First-principles data

We ran DFT (LDA) on rock-salt lead selenide and found that its cell volume per atom is 27.5 Å³/atom. In experiments on it, the volume is 28.67 Å³/atom (298 K, diffraction).

When the thallium bismuth rhenium oxide TlBi₂ReO₈ (C2/m, #12) is calculated with DFT (r2SCAN), the cell volume per atom is 15.0 Å³/atom.

We ran DFT-PBEsol on zinc-blende ZnO (under 10 GPa pressure) and found that its cell volume per atom is 11.1 Å³/atom. Measurements on ZnO (P63mc) at ambient pressure find a volume of 11.90 Å³/atom (293 K, diffraction).

We ran DFT-PBEsol on CsCl-type iron monosilicide and found that its cell volume per atom is 10.2 Å³/atom.

We ran DFT-PBEsol on strontium subnitride (R3̄m, #166) and found that its cell volume per atom is 28.6 Å³/atom.

When the magnesium beryllium fluoride MgBeF₄ (I4₁/a, #88) is calculated with DFT (r2SCAN), the cell volume per atom is 9.0 Å³/atom.

When Tl2In2V2O7 (P-3m1) is calculated with r²SCAN+rVV10, the cell volume per atom is 17.3 Å³/atom.

We ran hybrid DFT (HSE06) on LiMg2AlTe4 (Pc) and found that its cell volume per atom is 31.8 Å³/atom.

We ran MACE-MPA-0 (machine-learned potential) on zinc-blende indium phosphide (F4̄3m, #216) and found that its cell volume per atom is 26.7 Å³/atom. As measured, it has a volume of 25.41 Å³/atom (diffraction).

When Mg2GaTaO6 (R3) is calculated with hybrid DFT (HSE06), the cell volume per atom is 10.4 Å³/atom.

We ran PET-OMAD-S (machine-learned potential) on the Nb-V-Ir compound NbVIr₆ (Fm3̄m, #225) and found that its cell volume per atom is 14.1 Å³/atom.

We ran DFT (r2SCAN) on NaNO3 (P2/c) and found that its cell volume per atom is 12.6 Å³/atom. Measurements on NaNO3 (R-3c) find a volume of 12.48 Å³/atom (293 K, diffraction).